r2SCAN+rVV10 gives rhombohedral RbClO3 (rubidium chlorate) (space group R3m) an atomic volume of 16.5 A^3/atom. As measured, it has a volume of 17.51 Å³/atom (diffraction).